Mg2CuAlSe4 [I-42m], +3% biaxial strain in the (100) plane / PBEsol+D3 / lowest Γ-point phonon frequency excluding acoustic modes (imaginary reported as negative): 50.50 cm⁻¹
Ga2PN [P4/mmm], -1.2% biaxial strain in the (001) plane / r2SCAN / lowest Γ-point phonon frequency excluding acoustic modes (imaginary reported as negative): -248.7 cm⁻¹
niobium molybdenum nitride (NbMoN) [P4/nmm], biaxially strained by +2% in the (001) plane, cell otherwise fixed / HSE06 / lowest Γ-point phonon frequency excluding acoustic modes (imaginary reported as negative): 136.3 cm⁻¹
Ge₂CN₄ [Aea2], in the unit cell of Si₂CN₄ / PBEsol / lowest Γ-point phonon frequency excluding acoustic modes (imaginary reported as negative): 69.27 cm⁻¹ / mean electronic dielectric constant ε_∞: 4.121 / long-wavelength refractive index n_∞ averaged over polarisation directions: 2.030
Cs₂SeI₄ [I4/mmm], biaxially strained by +2.4% in the (001) plane, cell otherwise fixed / optB88-vdW / lowest Γ-point phonon frequency excluding acoustic modes (imaginary reported as negative): 13.91 cm⁻¹
In3Ga2P4As [Imm2], -1.5% biaxial strain in the (001) plane, other dimensions held / SevenNet-0 (machine-learned potential) / lowest Γ-point phonon frequency excluding acoustic modes (imaginary reported as negative): 45.86 cm⁻¹
HfZr₂Cu intermetallic [P4/mmm] / r2SCAN / lowest Γ-point phonon frequency excluding acoustic modes (imaginary reported as negative): 96.99 cm⁻¹
CaLa₂SiN [P4/mmm] / PET-MAD-S 1.6 (machine-learned potential) / lowest Γ-point phonon frequency excluding acoustic modes (imaginary reported as negative): 60.47 cm⁻¹
SmAs₂O₄Br [P4/mmm] / MACE-MPA-0 (machine-learned potential) / lowest Γ-point phonon frequency excluding acoustic modes (imaginary reported as negative): -252.6 cm⁻¹
carbon bisulfide [C2/c] / HSE06+D3(BJ) / lowest Γ-point phonon frequency excluding acoustic modes (imaginary reported as negative): 59.01 cm⁻¹
ilmenite zinc tin trioxide, uniaxial [0001] strain of +3.6% / PET-MAD-S 1.6 (machine-learned potential) / lowest Γ-point phonon frequency excluding acoustic modes (imaginary reported as negative): 108.4 cm⁻¹
titanium vanadium tantalum silicide (TiV₂TaSi₄) [Pmm2] / PET-OMat-S (machine-learned potential) / lowest Γ-point phonon frequency excluding acoustic modes (imaginary reported as negative): 123.0 cm⁻¹
LiZrIrSn [F-43m] / AM05 / lowest Γ-point phonon frequency excluding acoustic modes (imaginary reported as negative): 155.1 cm⁻¹ / mean electronic dielectric constant ε_∞: 16.72 / long-wavelength refractive index n_∞ averaged over polarisation directions: 4.089 / birefringence (n_e − n_o): 0.000
Pd₂CuGa intermetallic [P4/mmm] / WC / lowest Γ-point phonon frequency excluding acoustic modes (imaginary reported as negative): 113.2 cm⁻¹
BaPbWO6 [P312] / PBEsol / lowest Γ-point phonon frequency excluding acoustic modes (imaginary reported as negative): 28.71 cm⁻¹ / mean electronic dielectric constant ε_∞: 5.073 / long-wavelength refractive index n_∞ averaged over polarisation directions: 2.252
Ba₂Mg₃Ag intermetallic [R3̄m] / PBEsol / lowest Γ-point phonon frequency excluding acoustic modes (imaginary reported as negative): 51.01 cm⁻¹
Ga3AlP2As2 [P3m1], +2.4% uniaxial strain along [1-100] / r2SCAN / lowest Γ-point phonon frequency excluding acoustic modes (imaginary reported as negative): 53.30 cm⁻¹
magnesium indium oxide (MgIn₃O) [Pm3̄m] / r2SCAN / lowest Γ-point phonon frequency excluding acoustic modes (imaginary reported as negative): -125.5 cm⁻¹
Mg₄AuIn intermetallic [I422] / r2SCAN / lowest Γ-point phonon frequency excluding acoustic modes (imaginary reported as negative): 67.78 cm⁻¹
Zn2TiO4 [P-3m1] / PBEsol / lowest Γ-point phonon frequency excluding acoustic modes (imaginary reported as negative): -68.96 cm⁻¹
TaCuAg [P4/nmm] / PBEsol / lowest Γ-point phonon frequency excluding acoustic modes (imaginary reported as negative): 59.14 cm⁻¹ / phonon-limited basal-plane resistivity at 300 K: 13.70 μΩ cm / e-ph resistivity at 300 K (I ∥ c): 26.74 μΩ cm / e-ph coupling constant: 0.414 / electron mean free path (EMFP) at 300 K: 8.052 nm
omega-Nb [P6/mmm], -1.5% uniaxial strain along [1-100] / r2SCAN / lowest Γ-point phonon frequency excluding acoustic modes (imaginary reported as negative): -165.3 cm⁻¹
KRhSe2 [R3m], -1.5% biaxial strain in the (0001) plane / r2SCAN / lowest Γ-point phonon frequency excluding acoustic modes (imaginary reported as negative): 102.6 cm⁻¹
MgWPd₆ intermetallic [P4/mmm] / PBEsol / lowest Γ-point phonon frequency excluding acoustic modes (imaginary reported as negative): 109.3 cm⁻¹
PbScO₂F [P2₁/m] / PBEsol / lowest Γ-point phonon frequency excluding acoustic modes (imaginary reported as negative): 66.79 cm⁻¹ / mean electronic dielectric constant ε_∞: 4.696 / long-wavelength refractive index n_∞ averaged over polarisation directions: 2.167
cesium thallium bismuth fluoride (CsTl₂BiF₆) [R3] / PBEsol / lowest Γ-point phonon frequency excluding acoustic modes (imaginary reported as negative): 45.47 cm⁻¹ / mean electronic dielectric constant ε_∞: 2.922 / long-wavelength refractive index n_∞ averaged over polarisation directions: 1.709 / birefringence (n_e − n_o): -0.024
lanthanum titanium tantalum oxide (LaTiTaO₆) [P3̄1c], -0.5% equibiaxial strain in (0001) / r2SCAN / lowest Γ-point phonon frequency excluding acoustic modes (imaginary reported as negative): 14.21 cm⁻¹ / mean electronic dielectric constant ε_∞: 4.536 / long-wavelength refractive index n_∞ averaged over polarisation directions: 2.130 / birefringence (n_e − n_o): -0.199
zinc-blende beryllium telluride, +6.75% shear deformation between [110] and [001] / PBEsol+D3(BJ) / lowest Γ-point phonon frequency excluding acoustic modes (imaginary reported as negative): 478.6 cm⁻¹ / mean electronic dielectric constant ε_∞: 7.670 / long-wavelength refractive index n_∞ averaged over polarisation directions: 2.769 [measured: unstrained BeTe (F-43m): electronic permittivity = 6.9, refractive index = 2.65 (at 589 nm)]
sodium copper arsenide (Na₂CuAs) [Cmcm], uniaxial [001] strain of -1% / PBEsol / lowest Γ-point phonon frequency excluding acoustic modes (imaginary reported as negative): 94.04 cm⁻¹
Y₂InCu₃ intermetallic [P4mm] / PET-OMat-S (machine-learned potential) / lowest Γ-point phonon frequency excluding acoustic modes (imaginary reported as negative): 68.20 cm⁻¹
CdHOBr [P6₃mc], +4.5% equibiaxial strain in (0001) / r2SCAN+D3(BJ) / lowest Γ-point phonon frequency excluding acoustic modes (imaginary reported as negative): 42.22 cm⁻¹ / mean electronic dielectric constant ε_∞: 3.914 / long-wavelength refractive index n_∞ averaged over polarisation directions: 1.978 / birefringence (n_e − n_o): -0.025
ordered Ba₀.₅Sr₀.₅CaOTe [P3m1], +3.6% equibiaxial strain in (0001) / r2SCAN / lowest Γ-point phonon frequency excluding acoustic modes (imaginary reported as negative): 43.92 cm⁻¹ / mean electronic dielectric constant ε_∞: 4.163 / long-wavelength refractive index n_∞ averaged over polarisation directions: 2.040 / birefringence (n_e − n_o): -0.016